Calculated properties

In the lab, GaP (F-43m) at ambient pressure shows a volume of 20.24 Å³/atom (diffraction). Within PBE+D3, zinc blende GaP (at 0.5 GPa) (remark: doubtful) is found to have a cell volume per atom of 20.3 A^3/atom.
Within r²SCAN+rVV10, monoclinic Y4CdBr12 in C2/m, monoclinic is found to have a cell volume per atom of 36.2 A^3/atom.
Within DFT-r2SCAN, trigonal IrRhPt2 in P3m1, trigonal is found to have a cell volume per atom of 14.7 A^3/atom.
rhombohedral AlBP2 in R3m, rhombohedral was studied in DFT-PBE, where its cell volume per atom equals 16.2 A^3/atom.